{"compound": "Mg6Pd5Zn", "space_group": "Immm", "method": "r²SCAN", "interband imaginary permittivity ε″ at 3 eV": 6.9, "interband imaginary permittivity ε″ at 5 eV": 3.5}
{"compound": "Cs2Cd2SPo2", "space_group": "C2/m, no. 12", "method": "r2SCAN+SOC", "remark": "doubtful: it includes the strain energy of another functional's geometry", "E_form [eV atom⁻¹]": -0.86}
{"compound": "CdGeP2 chalcopyrite", "method": "a fit to the RPA's screening (on r2SCAN's bands)", "range-separation parameter μ [Å⁻¹]": 1.22}
{"compound": "FrSnS3", "space_group": "P-1, no. 2", "method": "HSE06", "calculated energy band gap [eV]": 2.75}
{"compound": "hexagonal CrSi2", "method": "r²SCAN", "shear modulus G [GPa]": 176, "Young's modulus (Y) [GPa]": 416, "lab value": "shear modulus 153.3 GPa (single crystal), Young's modulus 354.6 GPa (single crystal)"}
{"compound": "Y3Ni2Cu9", "space_group": "Immm, no. 71", "method": "r²SCAN", "occupation n_4d per Y atom": 2.3, "band center ε_4d − EF of occupied Y states [eV]": -2.71, "occupation n_3d per Ni atom": 9.0, "band center ε_3d − EF of occupied Ni states [eV]": -1.61, "occupation n_3d per Cu atom": 9.7, "band center ε_3d − EF of occupied Cu states [eV]": -3.23}
{"compound": "Bi4GeS7", "space_group": "Cm, no. 8", "method": "r2SCAN + spin-orbit coupling", "remark": "The undoped crystal's own electrons and holes change the coefficient by 10 μV/K or more up to 10¹⁹ per cm³ at 600 K and up to 10²⁰ at 900 K, and the second set's often at heavier doping and lower temperature too. Those values, of which some even have their sign reversed, hang on the gap, and on giving electrons and holes the same relaxation time. r2SCAN usually makes a gap too narrow. HSE06 gives these bands a gap of 0.56 eV", "undoped σ/τ along the least conducting axis at 300 K [×10¹⁸ per Ω m s]": 0.0012, "undoped σ/τ along the least conducting axis at 600 K [×10¹⁸ per Ω m s]": 0.080, "undoped σ/τ along the least conducting axis at 900 K [×10¹⁸ per Ω m s]": 0.36}
{"compound": "Mg3IrGa", "space_group": "Pmmn, no. 59", "method": "r²SCAN", "ħω_p [eV]": 5.27, "√⟨v_F²⟩ [×10⁵ m/s]": 6.68, "interconnect figure of merit ρλ [×10⁻¹⁶ Ω m²]": 12.6, "plasma frequency along the direction where it is lowest [eV]": 4.43, "maximum Drude plasma frequency [eV]": 5.98, "ρλ product along the best axis [×10⁻¹⁶ Ω m²]": 9.59}